Simulation summary

At the r2SCANh level, LuO2H (Pnma) shows a calculated minimum direct band gap of 5.33 eV and a density ρ of 8.38 g cm⁻³.

At the PBE level, AuPdSiSb (P3m1) shows a density of states within about 0.2 eV of the Fermi energy of 0.417 states/eV per atom and an average Fermi velocity of 8.174 10⁵ m/s.

At the rSCAN level, ordered In0.25Al0.75P (R3m) (using the InAl3As4 cell parameters) shows a hole conductivity effective mass (directional harmonic mean) of 0.327 m0.

At the r2SCAN level, Mg2B3C (P-6m2) shows a magnetic moment of 0.00 μ_B/atom.

According to r2SCAN, CuRbCl2F (C2/c) has a density ρ of 3.36 g cm⁻³, a signed distance to the hull of all other phases (positive above) of 25 meV/atom and a cohesion energy of 3.31 eV per atom.

According to PBE, wurtzite CuI (P6_3mc) (+0.8% strain applied along the [0001] axis) (remark: doubtful) has a static dielectric constant ε_0 of 7.7. Experimentally, unstrained CuI (F-43m) has a static permittivity of 6.5 (experimental value quoted from Hanson et al.).

At the r2SCAN level, Li3CaSiN3 (P-1) shows a magnetic moment of 0.00 μ_B/atom.

According to r2SCAN, Th3CO (P3m1) has a hyperbolic bandwidth of 0.00 eV, a chroma C* of 7, a lightness L* of 78, a redness (a*) of 0.00, a b* value of 7 and a smallest eigenvalue of the plasma frequency tensor of 2.77 eV.

At the HSE06 level, Rb3I2 (R32) shows a calculated band gap E_g of 0.08 eV.

At the PW91 level, Al2GaScN4 (P-42m) shows an average volume per atom of 11.9 Å3/atom.

According to PBE, Sn7Ni6Hf7 (Amm2) has a ΔE_f of -0.55 eV per atom.

At the PBE level, Al3W2 (I4/mmm) shows an average volume per atom of 15.6 Å3/atom.